Computed values

crystal	space group	case	functional	remark	result	experiment
MgBeSn<sub>2</sub>P<sub>4</sub>	I-4	CB electrons	r2SCAN with spin–orbit coupling	-	Seebeck coefficient at 600 K and a carrier concentration of 1e+18 cm⁻³ -585 μV/K; Seebeck coefficient at 600 K and a carrier concentration of 1e+19 cm⁻³ -391 μV/K; Seebeck coefficient at 600 K and a carrier concentration of 1e+20 cm⁻³ -223 μV/K; Seebeck coefficient at 600 K and a carrier concentration of 1e+21 cm⁻³ -108 μV/K	-
CuIn<sub>5</sub>S<sub>8</sub>	C2	temperature: 300	Boltzmann equation in r2SCAN+rVV10	-	κ<sub>l</sub>,avg (300 K, phonon BTE, r2SCAN) 4.35 W m⁻¹ K⁻¹; 300 K lattice thermal conductivity (LTC) in the lowest-κ direction from r2SCAN Boltzmann transport calculations 3.98 W m⁻¹ K⁻¹; ratio of κ<sub>L</sub> in the most conductive direction to that in the least conductive at 300 K (Boltzmann transport, r²SCAN) 1.23; mean relative phonon linewidth at 300 K (dispersion-corrected r2SCAN) 1.5 %; relative coherence contribution to the lattice thermal conductivity at 300 K (dispersion-corrected r2SCAN) 2.39 %	-
film of cubic CsBr(110) on rhombohedral AlF<sub>3</sub>(11-20), fit 2	-	-	r2SCAN+rVV10	-	ideal work of separation 0.390 J m⁻²; minimum atom–atom distance between film and substrate 2.44 angstrom; interface dipole potential -1.74 eV	-
Ag<sub>2</sub>(NH<sub>3</sub>)<sub>4</sub>SO<sub>4</sub>	P-42<sub>1</sub>c	-	r2SCAN+rVV10	-	abs(C<sub>Q</sub>) for S 0.140 MHz; highest S NQR frequency 0.070 MHz	-
MgV<sub>2</sub>Rh<sub>3</sub>Sb<sub>3</sub>	Cc	-	r²SCAN	-	EFG V<sub>zz</sub> (Mg) -0.27 ×10²¹ V/m²; EFG asymmetry parameter η at the Mg site 0.56; abs(C<sub>Q</sub>) for Mg 1.28 MHz; highest Mg NQR frequency 0.364 MHz	-
C<sub>13</sub>H<sub>16</sub>O<sub>5</sub>	C2	-	r2SCAN+rVV10	-	mean Bader charge on carbon atoms 0.29 e; mean Bader charge on hydrogen atoms 0.12 e; mean Bader charge on oxygen atoms -1.14 e	-
monoclinic ZrO<sub>2</sub>	-	La<sub>Zr</sub>-Sr<sub>Zr</sub> pair	HSE06	-	E<sub>bind</sub> for Fermi level in the middle of the gap (> 0 is attractive) -0.18 eV; E<sub>bind</sub> for Fermi level at the conduction band minimum (> 0 is attractive) -0.18 eV	-
Ca<sub>4</sub>TiN<sub>4</sub>	P-1	point defect V<sub>Ti</sub>, optimal growth conditions for forming the defect	r2SCAN with HSE06 band edges	-	formation energy at the VBM for charge state +4 0.43 eV; formation energy at the VBM for charge state +3 1.13 eV; formation energy at the VBM for charge state +2 1.94 eV; formation energy at the VBM for charge state +1 2.98 eV; formation energy at the VBM for charge state -1 6.29 eV; formation energy at the VBM for charge state -2 8.08 eV	-
KMg2AlF8	C2/m	-	r²SCAN	-	formation energy relative to the convex hull 100 meV/atom; energy of cohesion 4.89 eV/atom; mass per unit volume 2.79 g/cm³	-
BaSrIn<sub>2</sub>O<sub>5</sub>	Ima2	randomly mixed alloy	HSE06	-	theoretical fundamental gap including spin–orbit effects 2.27 eV; theoretical direct band gap 2.27 eV; theoretical bowing parameter b of the energy gap -0.12 eV	-
ScZrTiAl	P4/nmm	point defect Zr<sub>Al</sub>[0], 32-atom supercell, referenced to the pure elements	HSE06	doubtful: it includes the strain energy of another functional's geometry	formation energy 1.7 eV	-
MgZnHfTiN<sub>4</sub>	P2/m	+2.4% (001) biaxial strain, out-of-plane dimension fixed	GGA-PBEsol	without LO-TO splitting	top zone-centre optical mode 653 1/cm	-
BaCaAu2Al2	P-3m1	-	r²SCAN	-	EFG V<sub>zz</sub> (Ba) -11.2 ×10²¹ V/m²; EFG asymmetry parameter η at the Ba site 0.00; abs(C<sub>Q</sub>) for Ba 63.8 MHz; highest Ba NQR frequency 31.9 MHz; EFG V<sub>zz</sub> (Ca) 0.75 ×10²¹ V/m²; EFG asymmetry parameter η at the Ca site 0.00	-
Rb<sub>2</sub>HOBr	P2<sub>1</sub>/m	(0 1 0) slab, film thickness 4.4 Å	r²SCAN	-	E<sub>surf</sub> 0.2 J m⁻²	-
La<sub>4</sub>N<sub>2</sub>S<sub>3</sub>	C2/m	-	r2SCAN+rVV10	-	single-crystal elastic constant C11 114 GPa; single-crystal elastic constant C12 59.7 GPa; single-crystal elastic constant C13 38.1 GPa; single-crystal elastic constant C22 137 GPa; single-crystal elastic constant C23 38.9 GPa; single-crystal elastic constant C33 106 GPa	-
InAsS<sub>4</sub>	I-4	point defect As<sub>i</sub>	HSE06	further charges may be stable	ε(2+/3+) − E<sub>v</sub> 0.49 eV; E<sub>c</sub> − ε(2+/3+) 2.44 eV; ε(+/2+) − E<sub>v</sub> 0.92 eV; E<sub>c</sub> − ε(+/2+) 2.02 eV; ε(0/+) − E<sub>v</sub> 1.43 eV; donor ionization energy (0/+) 1.50 eV	-
LiTl2RhCl6	P-3m1	-	r2SCAN+rVV10	-	bulk elastic modulus 21 GPa	-
Y<sub>3</sub>AmS<sub>6</sub>	P2<sub>1</sub>/m	-	r²SCAN	-	local magnetic moment on Am 5.93 μB	-
CsHoCdTe<sub>3</sub>	Cmcm	point defect Cd<sub>Ho</sub>, optimal growth conditions for forming the defect	r2SCAN+rVV10 with HSE06 band edges	further charges may be stable	formation energy (E<sub>F</sub> = E<sub>g</sub>/2) 0.14 eV	-
CsBe<sub>2</sub>I<sub>5</sub>	C2	point defect V<sub>Cs</sub>[0], supercell of 32 atoms	DD-r2SCANH	doubtful: the k-mesh, or the interpolation on it, may be too coarse	theoretical largest gap near E<sub>F</sub> 5.106 eV	-
SnS	P6<sub>3</sub>mc	under an applied pressure of 1.5 GPa	HSE06	-	theoretical lowest direct bandgap 0.898 eV	SnS (orthorhombic puckered-layer (Pmcn), Pnma) at ambient pressure: smallest direct gap = 1.28 eV (300 K, polarized reflection/transmission)
UO<sub>2</sub>(SeO<sub>3</sub>)	P2<sub>1</sub>/m	-	r2SCAN+rVV10	-	formation energy relative to the convex hull 0.0 meV/atom; energy of cohesion 5.51 eV/atom; mass per unit volume 6.36 g/cm³; ΔE<sub>f</sub> with SOC -2.241 eV/atom	formation enthalpy = -1520 kJ/mol (298.15 K, National Bureau of Standards evaluation of thermochemical measurements)
MoFe2Ni	P4/mmm	-	r²SCAN	-	mean Fe spin moment together with the spin it induces in its surroundings 1.09 μB	-
Ca<sub>4</sub>TiSn<sub>3</sub>Si<sub>4</sub>O<sub>20</sub>	P-1	gap: HSE06, wavelength: 589, thickness: 500	r²SCAN	-	theoretical Kane parameter E<sub>p</sub> for the transition across the lowest direct bandgap 0.00 eV	-